Computed values

Al3PAs2 (Imm2) / PET-OMat-S (machine-learned potential) / volume 22.6 Å³/atom
trirutile cobalt(II) tantalate, at 300 K / r²SCAN+U / median free path (heat carriers) 18 nm / median speed (heat carriers) 2.8 km/s / median lifetime (heat carriers) 5.8 ps
Ag3In2Ga5 intermetallic (C2/c) / r2SCAN / nearest neighbours (Ag–Ga) 2.61 Å / nearest neighbours (Ga–Ga) 2.62 Å / nearest neighbours (In–Ga) 3.03 Å
C10H22O2Sn (P-1) / r²SCAN+rVV10 / field gradient Vzz (Sn) -26.8 ×10²¹ V/m² / field gradient's asymmetry (Sn) 0.19
GaAl2N3 (gallium aluminum nitride) (Immm), -0.75% biaxial strain in the (010) plane / r2SCAN / volume 8.6 Å³/atom
Hf2CoCu intermetallic (Fm-3m) / r2SCAN / density of states within about 0.2 eV of the Fermi level 0.785 states/eV per atom / mean Fermi velocity 3.258 10⁵ m/s
SrAg2PuF8 (strontium silver plutonium fluoride) (Pmmm) / r2SCAN / energy of formation -3.06 eV/atom
Zr6WPt intermetallic (I4/mmm), -0.8% uniaxial strain along [110] / PET-MAD-S 1.6 (machine-learned potential) / volume 21.0 Å³/atom
Au4InSi (gold indium silicide) (P-1), neutral Au vacancy (site 4 of 4), 36-atom cell, from the pure elements / AM05 (remark: doubtful: it includes the strain energy of another functional's geometry) / defect formation energy 0.76 eV
ZnCu2GeSe2S2 (Pmn2_1) / r2SCAN / rms displacement at 298 K (Ge, a) 0.088 Å / rms displacement at 298 K (Ge, b) 0.088 Å / rms displacement at 298 K (Ge, c) 0.085 Å / rms displacement at 298 K (Se, a) 0.091 Å / rms displacement at 298 K (Se, b) 0.092 Å / rms displacement at 298 K (Se, c) 0.092 Å
KCdCl3 (Pnma), (101) surface, ending in Cl over K, from the bulk band edges / r²SCAN+rVV10 / surface ionization energy 7.52 eV
Ti8C3N4 (I4/mmm), dilute Cu impurity / r2SCAN / change of volume by one atom of Cu 9.3 Å³
OsIn2 intermetallic (Fddd) / PBEsol (remark: doubtful: the gap is so narrow that the bands may be crossed or inverted) / calculated smallest direct gap 0.669 eV
Zr2AlFeCa3SiO12 (I-42d) / r²SCAN+U / bulk modulus 133 GPa
TiFeSi (titanium iron silicide) (P-62m) / r2SCAN / states at the Fermi level per eV per atom of its element (Ti 3d) 0.61 / states at the Fermi level per eV per atom of its element (Fe 3d) 0.52 / states at the Fermi level per eV per atom of its element (Si 3p) 0.13
Li3CrPu3S8 (R-3m) / HSE06 / calculated least direct gap 1.14 eV
AuBr(001) [P4_2/ncm] on top of GaAs(110) [F-43m] / r²SCAN+rVV10 / work of separation 0.184 J/m² / shortest distance across 3.41 Å / interface dipole 0.0139 eV
kesterite-type copper zinc tin sulphide / PBE / energy of formation -0.47 eV/atom; vs experimental value: formation enthalpy = -467.6 kJ/mol
CsYZnSe3 (cesium yttrium zinc selenide) (Cmcm) / rev-vdW-DF2 / energy of formation -1.46 eV/atom
AgIn4Sb (silver indium antimonide) (C2/m) / TM (remark: doubtful: it includes the strain energy of another functional's geometry) / energy of formation 0.06 eV/atom
Nb3Zn3N (niobium zinc nitride) (Fd-3m) / r2SCAN / permittivity at 633 nm (ε1) 4.1 / permittivity at 633 nm (ε2) 22
Pt3Sr2GeSi4 (P-4m2) / r2SCAN / colour CIELAB (L*) 80 / colour CIELAB (a*) 1 / colour CIELAB (b*) 9 / colour CIELAB (C*) 9
SrIn2As2 (P21/m) / r²SCAN+rVV10 / electrons per atom (filled shells, In 5s) 1.1 / band centre from the valence band top (filled shells, In 5s) -5.89 eV / electrons per atom (filled shells, In 5p) 1.8 / electrons per atom (filled shells, As 4s) 1.6 / band centre from the valence band top (filled shells, As 4s) -10.76 eV / electrons per atom (filled shells, As 4p) 4.1
TaW2Ru (F-43m) / PET-OMAD-S (machine-learned potential) (remark: without LO-TO splitting) / top optical phonon 201 cm-1
PaBaPO2 (P4mm) / r2SCAN / energy above hull 39 meV/atom / cohesive energy 6.28 eV/atom / density 6.65 g/cm³ / formation energy with spin-orbit coupling -2.803 eV/atom
MgInF5 (C2/c) / r2SCAN / distance to the next valence band 0.01 eV
Ba2YGaTe5 (barium yttrium gallium telluride) (Cmc2_1), (010) surface plane, outermost layer YTe, subsurface Te, from the bulk band edges / HSE06 / surface ionization energy 5.30 eV
Ag2AlSn intermetallic (P4/mmm) / r2SCAN / volume 19.2 Å³/atom
Ta5W4Cu intermetallic (P4/mmm) / r2SCAN / volume 16.5 Å³/atom
Ca3La2Ir2 (C2/m) / r2SCAN / unscreened plasma energy of free electrons 2.31 eV / least unscreened plasma energy over polarisations 2.01 eV / lowest plasmon 9.75 eV / sunlight absorbed by an opaque piece 48 % / daylight through a 10 nm film 35 % / width of hyperbolic range 0.00 eV
NbCo3 intermetallic (Pmmn) / MACE-MPA-0 (machine-learned potential) / bulk modulus 219 GPa
La4As2S9 (Pbcn) / r²SCAN+rVV10 / volume 25.1 Å³/atom